First-principles data

K5TlF6 [C2/m]; r2SCAN meta-GGA; K 3p orbital occupancy per atom: 6.0; K 3p-band center vs. VBM (occupied states): -11.17 eV; Tl 6s orbital occupancy per atom: 1.8; Tl 6s-band center vs. VBM (occupied states): -2.49 eV; Tl 6p orbital occupancy per atom: 0.5; Tl 6p-band center vs. VBM (occupied states): -2.18 eV
Y2SeO6 [I-42m]; DFT (PBEsol) (remark: doubtful: two programs disagree under PBEsol); harmonic mean of the directional hole effective masses: 2.258 m_0
Sc3C [R-3m], (0001) surface, ending in half a plane of C over Sc; r2SCAN meta-GGA; γ_surf: 0.9 J m⁻²
Se6Sn2Ti [R-3, #148]; HSE06+D3(BJ) (remark: without LO-TO splitting); maximum zone-center phonon frequency (no LO-TO splitting): 284 1/cm
Pd2S3 [Pmmn, #59]; r²SCAN+rVV10; distance to the convex hull: 85 meV per atom; cohesive energy per atom: 3.93 eV per atom; calculated density: 4.84 g/cc
GaIn2P2Sb (100) [I-4m2, #119], 6.3 Å film; PET-MAD-S 1.6+D3(BJ) (machine-learned potential); γ_surf: 0.8 J m⁻²
Co2Mg6Ni3Rh [Immm, #71], -2% biaxial strain in the (001) plane; DFT (PBEsol); frequency of the lowest Γ-point optical mode (negative values denote imaginary frequencies): 78.14 1/cm
Cl2K5O2Rb [Amm2, #38]; r²SCAN+rVV10; E_f: -1.6 eV per atom
C3HfNb2 [Immm, #71]; r2SCAN meta-GGA; reflectivity for light of wavelength 450 nm: 31 %; reflectivity for light of wavelength 550 nm: 31 %; reflectivity for light of wavelength 633 nm: 39 %; reflectivity for light of wavelength 650 nm: 42 %
Li4Ca3O5 [R-3m]; r²SCAN, harmonic; softest optical mode frequency at the Γ point (r2SCAN, negative for an unstable mode): 117 1/cm; ω_max(Γ) (r2SCAN, no LO-TO splitting): 670 1/cm; minimum r2SCAN phonon frequency at cell-doubling zone-boundary points (negative if imaginary): 59 1/cm; softest unstable phonon frequency calculated with the r2SCAN functional (negative, or 0 if there is none): 0 1/cm; maximum phonon frequency (r2SCAN): 731 1/cm; average phonon frequency ⟨ω⟩ calculated with r2SCAN: 359 1/cm
ZnPtIrO6 [P-31c], at 300 K; r2SCAN meta-GGA; κ_L: 6.4 W/m·K; monoisotopic lattice thermal conductivity: 6.4 W/m·K; κ_ph with boundary scattering for 100 nm grains: 4.5 W/m·K; phonon thermal diffusivity: 2.3 mm²/s; isochoric heat capacity per unit volume: 2.80 MJ/(m³ K); heat-capacity-weighted anharmonic linewidth (% of frequency): 1.7
BaMn2O5Y [P4/mmm, #123]; r²SCAN+U; net magnetic moment μ: 0.0 μB/atom; vs measured: BaMn2O5Y (P4/nmm): saturation moment per atom = 0.1056 μB (powder, magnetization)